Computed values

Re2STe3 (space group P-3m1, no. 164) by optPBE-vdW -> DOS near E$_{F}$ (about ±0.4 eV) 0.892 states/eV per atom
rhombohedral chromium(III) selenide by DFT (LDA) -> DOS near E$_{F}$ (about ±0.4 eV) 0.429 states/eV per atom, spin polarisation near the Fermi level 80.89 %, highest spin magnetic moment among all atomic sites 2.892 μ_B; vs measured: ordered moment 2.6 μB (for Cr, 6.5 K, quoted from the magnetic structure study of Adachi et al.)
monoclinic Y$_{10}$PN (space group P2/m, no. 10) by AM05 -> DOS near E$_{F}$ (about ±0.4 eV) 1.194 states/eV per atom
orthorhombic SrPdAs (space group Cmcm, no. 63) by vdW-DF2 (remark: doubtful) -> DOS near E$_{F}$ (about ±0.4 eV) 0.727 states/eV per atom
orthorhombic Ba$_{2}$SrZn (space group Cmm2, no. 35) by BEEF-vdW -> DOS near E$_{F}$ (about ±0.4 eV) 1.245 states/eV per atom
orthorhombic YbAgRuSi$_{2}$ (space group F222, no. 22) by DFT-HSE06 -> DOS near E$_{F}$ (about ±0.4 eV) 0.463 states/eV per atom, ΔE$_{mix}$ vs. I4/mmm YbRu$_{2}$Si$_{2}$ and I4/mmm YbAg$_{2}$Si$_{2}$ 158.4 meV per atom
tetragonal CdSn$_{4}$Te$_{5}$ (space group I4/mmm, no. 139), neutral Cd$_\text{Te}$ (next to 4 Cd and 2 Sn), cell size N$_{atoms}$ = 50 by WC -> DOS near E$_{F}$ (about ±0.4 eV) 0.200 states/eV per atom
orthorhombic Sc$_{4}$AgAl$_{3}$ (space group Pmmm, no. 47), neutral Al$_\text{Sc}$ (next to 8 Al), cell size N$_{atoms}$ = 32 by HSEsol -> DOS near E$_{F}$ (about ±0.4 eV) 0.476 states/eV per atom
cubic VMnFeCo (space group F$\bar{4}$3m, no. 216) by DFT-r2SCAN (remark: doubtful) -> DOS near E$_{F}$ (about ±0.4 eV) 0.359 states/eV per atom, spin polarisation near the Fermi level 42.92 %, highest spin magnetic moment among all atomic sites 3.138 μ_B
trigonal Fe$_{9}$Al$_{3}$O$_{2}$ (space group P$\bar{3}$m1, no. 164) by BEEF-vdW -> DOS near E$_{F}$ (about ±0.4 eV) 0.968 states/eV per atom, spin polarisation near the Fermi level -42.65 %, highest spin magnetic moment among all atomic sites 2.125 μ_B
CsCl-type PdIn, Lu$_\text{In}$, site fraction 1/16 by BEEF-vdW -> DOS near E$_{F}$ (about ±0.4 eV) 0.349 states/eV per atom
cubic V$_{3}$Al$_{2}$C (space group P4$_{1}$32, no. 213), B$_\text{C}$, 25% B-doped by vdW-DF -> DOS near E$_{F}$ (about ±0.4 eV) 0.536 states/eV per atom
Ti2V8GeSi5 (space group P1), neutral Ti vacancy, 32-atom cell by DFT-r2SCAN -> DOS near E$_{F}$ (about ±0.4 eV) 0.722 states/eV per atom
ScAgCuIn (space group F-43m) by DFT-PBEsol -> DOS near E$_{F}$ (about ±0.4 eV) 0.386 states/eV per atom
trigonal Ti$_{2}$W$_{5}$C$_{3}$N$_{4}$ (space group P3m1, no. 156) by optB88-vdW -> DOS near E$_{F}$ (about ±0.4 eV) 0.381 states/eV per atom
tetragonal CoIr$_{2}$Ni$_{3}$Si$_{6}$ (space group P4mm, no. 99) by DFT-HSE06 -> DOS near E$_{F}$ (about ±0.4 eV) 0.292 states/eV per atom
trigonal PtSeTe (space group P3m1, no. 156), Fe$_\text{Pt}$ (site 2 of 4), 6.25% Fe-doped by r2SCAN+rVV10 -> DOS near E$_{F}$ (about ±0.4 eV) 0.319 states/eV per atom, spin polarisation near the Fermi level -2.60 %, total magnetization of the cell 0.966 μ_B, highest spin magnetic moment among all atomic sites 1.332 μ_B
rhombohedral Ta$_{6}$Pt$_{7}$ (space group R$\bar{3}$m, no. 166) by HISS -> DOS near E$_{F}$ (about ±0.4 eV) 0.575 states/eV per atom
monoclinic Pb$_{3}$C$_{2}$Ge (space group Cm, no. 8) by BEEF-vdW -> DOS near E$_{F}$ (about ±0.4 eV) 0.215 states/eV per atom
Be5Fe (space group F-43m), spins alternating (001) planes by DFT-PBEsol -> DOS near E$_{F}$ (about ±0.4 eV) 0.590 states/eV per atom, highest spin magnetic moment among all atomic sites 1.147 μ_B, energy difference E − E(FM start) 35.07 meV per Fe atom
CrAs2 (space group Pnnm), spins up-up-down-down by vdW-DF-cx -> DOS near E$_{F}$ (about ±0.4 eV) 0.510 states/eV per atom, highest spin magnetic moment among all atomic sites 1.894 μ_B, energy relative to the ferromagnetically initialized state 40.71 meV per Cr atom
orthorhombic Nb$_{3}$VAu$_{2}$ (space group Amm2, no. 38) by TPSS -> DOS near E$_{F}$ (about ±0.4 eV) 0.744 states/eV per atom
trigonal TaPt$_{2}$SSe$_{5}$ (space group P3m1, no. 156), As$_\text{S}$, site fraction 1/4 by rev-vdW-DF2 -> DOS near E$_{F}$ (about ±0.4 eV) 0.297 states/eV per atom
Ca4Ni4Si3Ge (space group R3) by DFT-HSE06 -> DOS near E$_{F}$ (about ±0.4 eV) 0.247 states/eV per atom